Ionization energy
- scandium: 6.56 eV
- titanium: 6.83 eV
- vanadium: 6.75 eV
- chromium: 6.77 eV
- manganese: 7.43 eV
- iron: 7.90 eV
- cobalt: 7.88 eV
- nickel: 7.64 eV
- copper: 7.73 eV
- zinc: 9.39 eV